[r²SCAN] Al2GeTe in #122, [100]–[001] shear strain: +0.75%: lowest optical phonon at the zone centre (negative if imaginary) = 77.83 cm⁻¹, mean electronic relative permittivity = 10.07, long-wavelength refractive index (mean over directions) = 3.174
[r2SCAN+rVV10] Bi4P3S in #6: volume = 25 Å³ per atom
[r²SCAN] Pt3RhNb in #63: nearest neighbours (Rh–Pt) = 2.69 Å, nearest neighbours (Nb–Pt) = 2.74 Å, nearest neighbours (Pt–Pt) = 2.76 Å
[r2SCAN+rVV10] LuRbSe2 in #194: electrons per atom (filled shells, Rb 4p) = 6.0, band centre from the valence band top (filled shells, Rb 4p) = -10.71 eV, electrons per atom (filled shells, Lu 5d) = 1.8, electrons per atom (filled shells, Lu 4f) = 14, band centre from the valence band top (filled shells, Lu 4f) = -4.13 eV, electrons per atom (filled shells, Se 4p) = 4.9
[r²SCAN] Ce2ONSe in #156: field gradient Vzz (O) = -0.64 ×10²¹ V/m², field gradient's asymmetry (O) = 0.00, quadrupole coupling size (O) = 0.397 MHz, highest NQR line (O) = 0.119 MHz, field gradient Vzz (N) = -0.61 ×10²¹ V/m², field gradient's asymmetry (N) = 0.00
[HSE06] wolframite-type ScTaO4 in P2/c, interstitial H (remark: further charges may be stable): transition level above valence band (+1/-1) = 4.80 eV, transition level below conduction band (+1/-1) = 1.02 eV
[r2SCAN+rVV10] film of orthorhombic ZrGeTe4(010) on cubic InSb(110): work of separation = 0.19 J/m², shortest distance across = 3.06 Å, interface dipole = 0.28 eV
[r²SCAN] AuPd2Ba in #166: mean Bader charge (Ba) = 1.34 e, mean Bader charge (Pd) = -0.40 e, mean Bader charge (Au) = -0.55 e
[r2SCAN+U] V3SrTl2F12 in #12: states at Fermi level with spin-orbit coupling = 0.21 per eV per atom
[r2SCAN + SOC] CdHg2S3 in #9 (remark: The undoped crystal's own electrons and holes change the coefficient by 10 μV/K or more up to 10¹⁹ per cm³ at 600 K and up to 10¹⁹ at 900 K, and the second set's often at heavier doping and lower temperature too. Those values, of which some even have their sign reversed, hang on the gap, and on giving electrons and holes the same relaxation time. r2SCAN usually makes a gap too narrow. HSE06 gives these bands a gap of 0.94 eV): undoped Seebeck coefficient (best conducting, 300 K) = -458 μV/K, undoped Seebeck coefficient (best conducting, 600 K) = -206 μV/K, undoped Seebeck coefficient (best conducting, 900 K) = -132 μV/K, undoped Seebeck coefficient (second, 300 K) = -460 μV/K, undoped Seebeck coefficient (second, 600 K) = -206 μV/K, undoped Seebeck coefficient (second, 900 K) = -131 μV/K
[r²SCAN] HfCd2PbO6 in #146: energy of formation = -1.9 eV per atom
[LDA] delafossite InCuO2: lowest optical phonon at the zone centre (negative if imaginary) = 123.9 cm⁻¹
[r2SCAN+rVV10 shifted to the HSE06 gap] CuPb3O4 in #63: calculated onset above band gap = 0.07 eV, onset of direct absorption at 10 per μm = 2.71 eV, direct absorption at 589 nm = 0.00 per μm, efficiency of an ideal solar cell 0.5 μm thick by direct absorption = 9.0 %
[PET-OMat-S (machine-learned potential)] BiYK2Te4 in #10: lowest optical phonon at the zone centre (negative if imaginary) = 38.61 cm⁻¹
[r²SCAN] BaTeO3 in P21/m: calculated band gap = 3.1 eV [experiment: band gap 3.7 eV (powder, diffuse reflectance)]
[r²SCAN] Pt5RhNi6 in #71: states at Fermi level with spin-orbit coupling = 1.09 per eV per atom, cohesive energy with spin-orbit coupling = 4.97 eV/atom
[r2SCAN+rVV10] Cs2SbCl6 in #141: states at Fermi level with spin-orbit coupling = 0.27 per eV per atom
[r2SCAN+U] Mo9O25 in #7: nearest neighbours (Mo–O) = 1.74 Å
[r²SCAN] Ga3Zr4Y2N3 in #15: plasma frequency = 2.99 eV, rms Fermi velocity = 4.07 ×10⁵ m/s, resistivity times mean free path = 23.8 ×10⁻¹⁶ Ω m², lowest plasma frequency = 1.57 eV, highest plasma frequency = 3.65 eV, resistivity times mean free path along best axis = 16.6 ×10⁻¹⁶ Ω m²
[r²SCAN] YScTeSe in R3m: field gradient Vzz (Y) = -0.39 ×10²¹ V/m², field gradient's asymmetry (Y) = 0.00, field gradient Vzz (Sc) = -0.19 ×10²¹ V/m², field gradient's asymmetry (Sc) = 0.00, quadrupole coupling size (Sc) = 1.01 MHz, highest NQR line (Sc) = 0.216 MHz
[r²SCAN] Sn3In2Mg4 in #2: states at the Fermi level = 0.38 per eV per atom
[r2SCAN+rVV10] (NH4)2Mg3(SO4)3(OH)2·2H2O in #36: electrons per atom (filled shells, N 2p) = 4.2, band centre from the valence band top (filled shells, N 2p) = -7.07 eV, electrons per atom (filled shells, H 1s) = 0.4, band centre from the valence band top (filled shells, H 1s) = -6.99 eV, electrons per atom (filled shells, S 3p) = 1.2, band centre from the valence band top (filled shells, S 3p) = -6.02 eV
[PBEsol+DMFT at 600 K] Ba2MnO4 in I4/mmm: magnetic ions' share of the states at the poorer edge of the gap by DMFT, taken as 0 if there is no gap or a wide band sets it = 54 %, mean lasting moment of the Mn atoms by DMFT = 2.97 μB
[r²SCAN] Ni3La2Si2 in #14, La 3d XPS peak, reference: fcc lanthanum, in space group 225: initial state part of the shift = -0.36 eV